Calculated properties

Compound  Symmetry  Functional  Remark  Result  experiment
orthorhombic Zn3NiS5  Cmc21  r²SCAN+rVV10  -  largest atomic moment 1.45 μB; lead of parallel spins over the best other order -24 meV per magnetic atom  -
tetragonal NdScSb  I4/mmm  r2SCAN  4f moments left out  largest atomic moment 0.53 μB; magnetisation 0.00 T; size of the spin polarisation at Fermi level 0.00 %; lead of parallel spins over the best other order -9 meV per magnetic atom  -
monoclinic LaCu2O4  C2/c  r²SCAN+U  the magnetic order is undecided  largest atomic moment 0.63 μB; magnetisation 0.14 T; lead of parallel spins over the best other order 1 meV per magnetic atom  -
monoclinic CuMnGaSe3  Cm  r²SCAN+rVV10  -  largest atomic moment 4.20 μB; magnetisation 0.00 T; lead of parallel spins over the best other order -53 meV per magnetic atom  -
monoclinic Cu3HfO5  P21  r2SCAN  -  largest atomic moment 0.61 μB; magnetisation 0.00 T; lead of parallel spins over the best other order -54 meV per magnetic atom  -
trigonal Gd3Al5O12  P-3m1  r2SCAN  -  largest atomic moment 6.83 μB; magnetisation 0.00 T; lead of parallel spins over the best other order -6 meV per magnetic atom  -
tetragonal Zn3MnS4  I-42m  r2SCAN  -  largest atomic moment 4.19 μB; magnetisation 0.00 T; lead of parallel spins over the best other order -6 meV per magnetic atom  -
triclinic Ag7PbCd4Ge4S16  P1  r²SCANh  -  largest atomic moment 0.16 μB; magnetisation 0.02 T  -
orthorhombic HoCoNi  Imma  r2SCAN  4f moments left out  largest atomic moment 1.52 μB; magnetisation 0.00 T; size of the spin polarisation at Fermi level 0.00 %; lead of parallel spins over the best other order -9 meV per magnetic atom  -
cubic Cd3IrO6  Ia-3  HSE06  -  largest atomic moment 1.21 μB; magnetisation 0.00 T; lead of parallel spins over the best other order -57 meV per magnetic atom  -
hexagonal TmCo3Be2  P6/mmm  r2SCAN  4f moments left out  largest atomic moment 1.49 μB; magnetisation 0.56 T; size of the spin polarisation at Fermi level 22 %; lead of parallel spins over the best other order 30 meV per magnetic atom  -
1T-CrTe2  P-3m1  r²SCAN+rVV10  the magnetic order is undecided  largest atomic moment 2.96 μB; magnetisation 0.38 T; size of the spin polarisation at Fermi level 29 %; lead of parallel spins over the best other order 2 meV per magnetic atom  saturation moment per atom = 0.7 μB (magnetisation)
rhombohedral La2VCo16  R3m  r2SCAN  -  largest atomic moment 1.90 μB; magnetisation 1.13 T; size of the spin polarisation at Fermi level 56 %  -
tetragonal ErCrO4  I41/a  r²SCAN+U  4f moments left out; the magnetic order is undecided  largest atomic moment 0.80 μB; magnetisation 0.00 T; lead of parallel spins over the best other order -1 meV per magnetic atom  -
orthorhombic NiVTe2  Pmna  r2SCAN  -  largest atomic moment 1.77 μB; magnetisation 0.00 T; size of the spin polarisation at Fermi level 0.00 %; lead of parallel spins over the best other order -47 meV per magnetic atom  -
Ba3NiNb2O9  P-3m1  r2SCAN  -  largest atomic moment 1.68 μB; magnetisation 0.00 T; lead of parallel spins over the best other order -3 meV per magnetic atom  ordered moment = 1.81 μB (for Ni, 2 K, neutron powder diffraction), saturation moment per atom = 0.1467 μB (polycrystal, in a saturating field, 1.4 K, high-field DC magnetization)
TiV15O24  P1  r²SCAN+U  the magnetic order is undecided  largest atomic moment 1.72 μB; magnetisation 0.14 T; lead of parallel spins over the best other order -11 meV per magnetic atom  -
cubic Hf3FeCo2N  Fd-3m  r2SCAN  -  largest atomic moment 2.87 μB; magnetisation 0.53 T; size of the spin polarisation at Fermi level 23 %; lead of parallel spins over the best other order 153 meV per magnetic atom  -
orthorhombic ScB  Cmcm  r2SCAN  the magnetic order is undecided  largest atomic moment 0.12 μB; magnetisation 0.11 T; size of the spin polarisation at Fermi level 48 %  -
orthorhombic Mo5Te2Se6  Cmce  r²SCAN+D4  -  largest atomic moment 2.83 μB; magnetisation 0.25 T; size of the spin polarisation at Fermi level 68 %; lead of parallel spins over the best other order 12.8 meV per magnetic atom  -
cubic Sr8ScAl3Ru4O24  Pm-3m  r2SCAN  -  largest atomic moment 1.50 μB; magnetisation 0.00 T; lead of parallel spins over the best other order -82 meV per magnetic atom  -
monoclinic CoRh3O6  C2  r²SCAN+U  -  largest atomic moment 2.48 μB; magnetisation 0.22 T; size of the spin polarisation at Fermi level 87 %; lead of parallel spins over the best other order 16 meV per magnetic atom  -
tetragonal HfCoGe2  P4/nmm  r2SCAN  -  largest atomic moment 0.90 μB; magnetisation 0.00 T; size of the spin polarisation at Fermi level 0.00 %; lead of parallel spins over the best other order -11 meV per magnetic atom  -
Ba5CuC2O2  C2/m  r2SCAN  the magnetic order is undecided  largest atomic moment 0.05 μB; magnetisation 0.01 T; size of the spin polarisation at Fermi level 6 %  -
tetragonal Nb2Mn  P42/mnm  r2SCAN  -  largest atomic moment 3.18 μB; magnetisation 0.12 T; size of the spin polarisation at Fermi level 22 %; lead of parallel spins over the best other order -56 meV per magnetic atom  -
CoSn2  I4/mcm  r²SCAN+rVV10  -  largest atomic moment 0.55 μB; magnetisation 0.00 T; size of the spin polarisation at Fermi level 0.00 %; lead of parallel spins over the best other order -15 meV per magnetic atom  -
orthorhombic NiInO3  Pnma  HSE06  -  largest atomic moment 0.94 μB; magnetisation 0.00 T; lead of parallel spins over the best other order -4 meV per magnetic atom  -
CuO  Pbam  r²SCAN+U  -  largest atomic moment 0.64 μB; magnetisation 0.00 T; lead of parallel spins over the best other order -50 meV per magnetic atom  CuO (C2/c): ordered moment = 0.68 μB (for Cu, roughly, at a low temperature)
rhombohedral Mn3WO6  R-3  r2SCAN  -  largest atomic moment 4.04 μB; magnetisation 0.00 T; lead of parallel spins over the best other order -33 meV per magnetic atom  Mn3WO6 (Ni3TeO6-type, R3): ordered moment = 4.4 μB (for Mn, 5 K, neutron powder diffraction)
tetragonal AgPb2Ni2V3O12  I41/acd  r²SCAN+U  the magnetic order is undecided  largest atomic moment 1.71 μB; magnetisation 0.18 T; lead of parallel spins over the best other order 0.0 meV per magnetic atom  -
orthorhombic HfTiSb  Pnma  r2SCAN  -  largest atomic moment 0.56 μB; magnetisation 0.00 T; size of the spin polarisation at Fermi level 0.00 %; lead of parallel spins over the best other order -6 meV per magnetic atom  -
triclinic Ni2PdSnO5  P1  r²SCAN+U+rVV10  -  largest atomic moment 1.67 μB; magnetisation 0.10 T; size of the spin polarisation at Fermi level 67 %; lead of parallel spins over the best other order -74 meV per magnetic atom  -